DFT results

Task: estimate the r2SCAN+rVV10 result for ordered K₁.₅Na₀.₅Se [Ibam, no. 72].
Answer: electron DOS effective mass 0.29 m_0, N_C (300 K) 4e+18 per cm³, gap to the next-higher conduction band 1.43 eV, hole effective mass 8.8 m_0, effective hole mass for density of states calculations 12 m_0 and effective valence band density of states (300 K) 1.1e+21 per cm³

Q: What does r²SCAN give for Fe₄P₃ [C2/m, no. 12]?
A: The ρ × λ (worst axis) is 93.3 ×10⁻¹⁶ Ω m².

Task: estimate the r²SCAN result for LaPtZn [P6̄2m, no. 189] (remark: metallic, and in good metals electrons carry most of the heat).
Answer: K/μ 3.13, speed of longitudinal sound waves 3.56 km/s, v_t 1.69 km/s, mean acoustic wave velocity 1.90 km/s, characteristic Debye temperature Θ 202 K and minimum lattice thermal conductivity κ_min 0.50 W m⁻¹ K⁻¹

Task: estimate the r2SCAN+rVV10 result for Ba₇Al₄Ge₉ [Fmm2, no. 42].
Answer: net spin moment 0.00 μB/atom

Task: estimate the r2SCAN with HSE06 band edges result for a Te monovacancy in Cu₂CdSiTeSe₃ [Cm, no. 8] (in the growth limit that most favours this defect).
Answer: defect formation energy E^f for a mid-gap Fermi level 1.87 eV

Task: estimate the r2SCAN+rVV10 result for CaF₂(111) [Fm3̄m] with a Nb₅Se₄(110) [I4/m] overlayer, lattice match 2 (remark: this method failed a lab check: work of separation).
Answer: work of separation W_sep 0.489 J m-2

Task: estimate the MACE-MPA-0 (machine-learned potential) result for Cu₂CdGeS₂Te₂ [C2, no. 5].
Answer: volume 24.8 Å3/atom

Q: What does r²SCAN give for Ta₂InC [P6₃/mmc, no. 194]?
A: The volume-normalized absorption cross section of a small nanosphere in water (400–700 nm) is 11 μm²/μm³ and the volume-normalized absorption cross section of a small nanosphere in water (700–1350 nm) is 6.1 μm²/μm³.

Task: estimate the r²SCAN result for MgHfPtZn [F4̄3m, no. 216].
Answer: volumetric mass density 11.71 g/cm^3, formation energy ΔE_cp relative to the most competing phases 130 meV atom⁻¹ and energy of cohesion 4.39 eV/atom

Q: What does r2SCAN+U give for Mn₄Si₅O₁₅ [P1̄, no. 2]?
A: The m_e* is 3.30 m_0.

Q: What does r2SCAN+rVV10 give for CsKSiTe₂S [P1̄, no. 2]?
A: The energy above hull (E_hull) is 18 meV atom⁻¹, the energy of cohesion is 3.41 eV/atom, the volumetric mass density is 3.55 g/cm^3 and the formation energy per atom including spin-orbit coupling is -0.974 eV/atom.

Q: What does r²SCAN give for CuMnO₂ [P1̄, no. 2] (uniaxial strain ∥ [100]: -0.5%)?
A: The length of lattice vector a is 2.864 Å, the lattice constant b is 3.132 Å, the unit-cell edge length c is 5.894 Å, the volumetric mass density is 5.459 g/cm^3, the mean nearest-neighbor separation is 1.855 Å and the shortest bond length from Cu to its first coordination sphere is 1.832 Å.
Experiment gives CuMnO2 (triclinic distorted delafossite, C-1 setting, P-1) a = 5.575, b = 2.88, c = 5.893 Å (2 K, neutron powder diffraction, on the paper's own axes). Experiment gives unstrained CuMnO2 (crednerite, C2/m) a density of 5380 kg/m³, or 5.38 g/cm³.

Q: What does r²SCAN give for Ca₃MgAu₃ [Cmcm, no. 63]?
A: The first-neighbor distance r(Mg–Au) is 2.74 Å, the nearest-neighbour Au–Au distance is 2.89 Å and the first-neighbor distance r(Ca–Au) is 3.07 Å.

Q: What does r²SCAN give for Ca₅MgIn₆ [Immm, no. 71]?
A: The reflectance at 450 nm is 57 %, the reflectance at 550 nm is 58 %, the reflectance at 633 nm is 68 % and the reflectance at 650 nm is 70 %.

Task: estimate the r2SCAN+rVV10 result for BaZnOTe [P63mc].
Answer: Ba 5p orbital occupancy per atom 5.9, VBM-referenced center of mass of the occupied Ba 5p partial DOS -11.76 eV, Zn 3d orbital occupancy per atom 9.9, VBM-referenced center of mass of the occupied Zn 3d partial DOS -6.39 eV, O 2p orbital occupancy per atom 5.4 and VBM-referenced center of mass of the occupied O 2p partial DOS -2.01 eV

Task: estimate the r2SCAN+rVV10 result for WOCl4 [I4].
Answer: electron DOS effective mass 3.0 m_0, N_C (300 K) 1.3e+20 per cm³, gap to the next-higher conduction band 0.49 eV, hole effective mass 10 m_0, effective hole mass for density of states calculations 18 m_0 and effective valence band density of states (300 K) 1.9e+21 per cm³